DFT results

| Crystal | Space group | Case | Method | Band gap of the paramagnetic state from DMFT [eV] | DMFT mass enhancement 1/Z | DMFT Sommerfeld coefficient per mole of formula units [mJ/(mol K²)] | max. long-lived local moment m_z (DMFT, PM phase) [μ_B] | Maximum instantaneous local moment along a single axis (DMFT) [μ_B] | experimental value |
|---|---|---|---|---|---|---|---|---|---|
| CoYGe | Pnma, no. 62 | double counting: fixed, bands: pbesol, kelvin: 600 | PBEsol+DMFT at 600 K with a fixed double counting, paramagnetic | 0.0 | 1.37 | 6.9 | 0.27 | 1.47 | CoYGe (Pnma): band gap 0 eV (a metal, no gap), Sommerfeld coefficient 6.6 mJ/(mol K²) (below 10 K, from the specific heat, on a single crystal) |